Calculated properties

Task: estimate the r²SCAN result for Ag5In (space group C2/m).
Answer: energy above hull 0.0 meV/atom, cohesive energy 2.83 eV/atom, states at Fermi level 0.28 per eV per atom, unenhanced Sommerfeld coefficient 3.90 mJ/(mol K²) and density 10.07 g/cm³

Task: estimate the r²SCAN result for Sr2Pt4CuP3 (space group P-4m2).
Answer: energy above hull 108 meV/atom, cohesive energy 4.88 eV/atom, states at Fermi level 0.40 per eV per atom, unenhanced Sommerfeld coefficient 9.4 mJ/(mol K²), density 10.3 g/cm³ and formation energy with spin-orbit coupling -0.827 eV/atom

Q: What does r2SCAN+U give for Rb2Ni3InF12 (space group R-3m)?
A: The energy above hull is 18 meV/atom, the states at Fermi level is 0.02 per eV per atom, the unenhanced Sommerfeld coefficient is 1.1 mJ/(mol K²) and the density is 4.18 g/cm³.

Q: What does r²SCAN give for ScHfPd4Si2 (space group Amm2)?
A: The energy above hull is 44 meV/atom, the cohesive energy is 5.40 eV/atom, the states at Fermi level is 0.39 per eV per atom, the unenhanced Sommerfeld coefficient is 7.36 mJ/(mol K²), the density is 9.25 g/cm³ and the formation energy with spin-orbit coupling is -0.886 eV/atom.

Q: What does r²SCAN give for EuHfAs2 (space group R-3m)?
A: The energy above hull is 0.0 meV/atom, the cohesive energy is 4.98 eV/atom, the states at Fermi level is 0.43 per eV per atom, the unenhanced Sommerfeld coefficient is 4.04 mJ/(mol K²), the density is 8.54 g/cm³ and the formation energy with spin-orbit coupling is -1.411 eV/atom.

Q: What does r²SCAN give for ScPd7P2 (space group I4/mmm)?
A: The energy above hull is 30 meV/atom, the cohesive energy is 4.65 eV/atom, the states at Fermi level is 0.40 per eV per atom, the unenhanced Sommerfeld coefficient is 9.3 mJ/(mol K²) and the density is 9.20 g/cm³.

Q: What does r²SCAN give for NbNiAu (space group P-6m2)?
A: The energy above hull is 99 meV/atom, the cohesive energy is 4.96 eV/atom, the states at Fermi level is 0.74 per eV per atom, the unenhanced Sommerfeld coefficient is 5.25 mJ/(mol K²), the density is 12.83 g/cm³ and the formation energy with spin-orbit coupling is -0.157 eV/atom.

Q: What does r²SCAN give for BaLa2Zn6 (space group P6/mmm)?
A: The energy above hull is 62 meV/atom, the cohesive energy is 2.37 eV/atom, the states at Fermi level is 0.87 per eV per atom, the unenhanced Sommerfeld coefficient is 18.45 mJ/(mol K²) and the density is 6.16 g/cm³.

Q: What does r²SCAN give for Cu3Al (space group Immm)?
A: The energy above hull is 2 meV/atom, the cohesive energy is 4.01 eV/atom, the states at Fermi level is 0.30 per eV per atom, the unenhanced Sommerfeld coefficient is 2.84 mJ/(mol K²) and the density is 7.50 g/cm³.

Task: estimate the r2SCAN+U+rVV10 result for K3CaCr2Cl9 (space group P-3m1).
Answer: energy above hull 62 meV/atom, states at Fermi level 0.06 per eV per atom, unenhanced Sommerfeld coefficient 2.0 mJ/(mol K²) and density 2.50 g/cm³

Task: estimate the r²SCAN result for Zr5Rh2Al4 (space group Pbam).
Answer: energy above hull 40 meV/atom, cohesive energy 5.56 eV/atom, states at Fermi level 0.39 per eV per atom, unenhanced Sommerfeld coefficient 10.1 mJ/(mol K²) and density 6.19 g/cm³

Task: estimate the r2SCAN+rVV10 result for Ba3Zn2As4 (space group C2/m).
Answer: energy above hull 3 meV/atom, cohesive energy 3.54 eV/atom, states at Fermi level 0.09 per eV per atom, unenhanced Sommerfeld coefficient 1.89 mJ/(mol K²) and density 5.62 g/cm³

Q: What does r2SCAN+rVV10 give for Y6RuTe5 (space group C2/m)?
A: The energy above hull is 0.0 meV/atom, the cohesive energy is 5.19 eV/atom, the states at Fermi level is 0.39 per eV per atom, the unenhanced Sommerfeld coefficient is 11.2 mJ/(mol K²), the density is 6.05 g/cm³ and the formation energy with spin-orbit coupling is -1.406 eV/atom.

Task: estimate the r²SCAN result for TaVMo6 (space group Cmmm).
Answer: energy above hull 22 meV/atom, cohesive energy 5.90 eV/atom, states at Fermi level 0.44 per eV per atom, unenhanced Sommerfeld coefficient 8.32 mJ/(mol K²), density 10.76 g/cm³ and formation energy with spin-orbit coupling -0.105 eV/atom

Q: What does r²SCAN give for Cu4Au3Al (space group Immm)?
A: The energy above hull is 14 meV/atom, the cohesive energy is 3.82 eV/atom, the states at Fermi level is 0.24 per eV per atom, the unenhanced Sommerfeld coefficient is 4.48 mJ/(mol K²), the density is 12.84 g/cm³ and the formation energy with spin-orbit coupling is -0.154 eV/atom.

Task: estimate the r²SCAN result for La2GaAl3 (space group Fmmm).
Answer: energy above hull 16 meV/atom, cohesive energy 4.18 eV/atom, states at Fermi level 0.52 per eV per atom, unenhanced Sommerfeld coefficient 7.38 mJ/(mol K²) and density 4.70 g/cm³

Q: What does r²SCAN give for Hf2TiN2 (space group Pnma)?
A: The energy above hull is 27 meV/atom, the cohesive energy is 7.01 eV/atom, the states at Fermi level is 0.35 per eV per atom, the unenhanced Sommerfeld coefficient is 4.10 mJ/(mol K²), the density is 11.06 g/cm³ and the formation energy with spin-orbit coupling is -1.613 eV/atom.

Q: What does r²SCAN give for LuRhGe (space group Pnma)?
A: The energy above hull is 0.0 meV/atom, the cohesive energy is 5.59 eV/atom, the states at Fermi level is 0.34 per eV per atom, the unenhanced Sommerfeld coefficient is 2.43 mJ/(mol K²) and the density is 10.91 g/cm³.

Q: What does r²SCAN give for La5Mg8Ge8 (space group C2/m)?
A: The energy above hull is 1 meV/atom, the cohesive energy is 3.76 eV/atom, the states at Fermi level is 0.26 per eV per atom, the unenhanced Sommerfeld coefficient is 12.6 mJ/(mol K²) and the density is 4.80 g/cm³.

Q: What does r²SCAN give for Zr6PtSb2 (space group P-62m)?
A: The energy above hull is 0.0 meV/atom, the cohesive energy is 5.81 eV/atom, the states at Fermi level is 0.65 per eV per atom, the unenhanced Sommerfeld coefficient is 13.77 mJ/(mol K²), the density is 8.26 g/cm³ and the formation energy with spin-orbit coupling is -0.822 eV/atom.

Q: What does r²SCAN give for Ca2AuGe3 (space group Fmmm)?
A: The energy above hull is 4 meV/atom, the cohesive energy is 3.87 eV/atom, the states at Fermi level is 0.13 per eV per atom, the unenhanced Sommerfeld coefficient is 1.92 mJ/(mol K²), the density is 6.06 g/cm³ and the formation energy with spin-orbit coupling is -0.680 eV/atom.

Q: What does r²SCAN give for Y3Ge2Se (space group Immm)?
A: The energy above hull is 62 meV/atom, the cohesive energy is 5.13 eV/atom, the states at Fermi level is 0.42 per eV per atom, the unenhanced Sommerfeld coefficient is 6.00 mJ/(mol K²) and the density is 5.44 g/cm³.

Q: What does r²SCAN give for Mn3Si (trimanganese silicide) (space group Pmmn)?
A: The energy above hull is 53 meV/atom, the cohesive energy is 3.82 eV/atom, the states at Fermi level is 0.49 per eV per atom, the unenhanced Sommerfeld coefficient is 4.56 mJ/(mol K²) and the density is 6.43 g/cm³.
In experiments on Mn3Si (Fm-3m), the Sommerfeld coefficient is 68.8 mJ/(mol K²) (roughly, at low temperatures, from the heat capacity, on a polycrystal). In experiments on Mn3Si (cubic, Fm-3m), the density is 6.6 g/cm³.

Task: estimate the r2SCAN+U result for Li5Cu3Ni2O10 (space group P-1).
Answer: energy above hull 51 meV/atom, states at Fermi level 0.28 per eV per atom, unenhanced Sommerfeld coefficient 13.0 mJ/(mol K²) and density 4.97 g/cm³

Q: What does r²SCAN give for AuZr2O2 (space group I4/mmm)?
A: The energy above hull is 117 meV/atom, the cohesive energy is 6.47 eV/atom, the states at Fermi level is 0.43 per eV per atom, the unenhanced Sommerfeld coefficient is 5.05 mJ/(mol K²), the density is 9.18 g/cm³ and the formation energy with spin-orbit coupling is -2.381 eV/atom.

Q: What does r²SCAN give for YAu (space group Cmcm)?
A: The energy above hull is 0.0 meV/atom, the cohesive energy is 4.73 eV/atom, the states at Fermi level is 0.71 per eV per atom, the unenhanced Sommerfeld coefficient is 3.36 mJ/(mol K²), the density is 9.98 g/cm³ and the formation energy with spin-orbit coupling is -1.000 eV/atom.

Task: estimate the r²SCAN result for Zr4Rh7Ga6 (space group Im-3m).
Answer: energy above hull 60 meV/atom, cohesive energy 5.40 eV/atom, states at Fermi level 0.85 per eV per atom, unenhanced Sommerfeld coefficient 34.2 mJ/(mol K²) and density 9.19 g/cm³

Q: What does r²SCAN give for Sr2IrPdAl4 (space group Amm2)?
A: The energy above hull is 1 meV/atom, the cohesive energy is 4.34 eV/atom, the states at Fermi level is 0.45 per eV per atom, the unenhanced Sommerfeld coefficient is 8.56 mJ/(mol K²), the density is 5.40 g/cm³ and the formation energy with spin-orbit coupling is -0.686 eV/atom.

Task: estimate the r²SCAN result for SrBiUO2 (space group I4mm).
Answer: energy above hull 52 meV/atom, cohesive energy 5.61 eV/atom, states at Fermi level 0.31 per eV per atom, unenhanced Sommerfeld coefficient 3.65 mJ/(mol K²), density 8.54 g/cm³ and formation energy with spin-orbit coupling -2.590 eV/atom

Q: What does r2SCAN+rVV10 give for FrInSe (space group Cmcm)?
A: The energy above hull is 41 meV/atom, the states at Fermi level is 0.02 per eV per atom, the unenhanced Sommerfeld coefficient is 0.18 mJ/(mol K²), the density is 6.28 g/cm³ and the formation energy with spin-orbit coupling is -0.931 eV/atom.

Q: What does r²SCAN give for Ag2Au5Zn5 (space group C2/m)?
A: The energy above hull is 40 meV/atom, the cohesive energy is 2.68 eV/atom, the states at Fermi level is 0.26 per eV per atom, the unenhanced Sommerfeld coefficient is 7.4 mJ/(mol K²), the density is 13.12 g/cm³ and the formation energy with spin-orbit coupling is -0.167 eV/atom.

Q: What does r²SCAN give for Hf2TaNbGe2 (space group Immm)?
A: The energy above hull is 8 meV/atom, the cohesive energy is 6.47 eV/atom, the states at Fermi level is 0.37 per eV per atom, the unenhanced Sommerfeld coefficient is 5.22 mJ/(mol K²), the density is 11.78 g/cm³ and the formation energy with spin-orbit coupling is -0.662 eV/atom.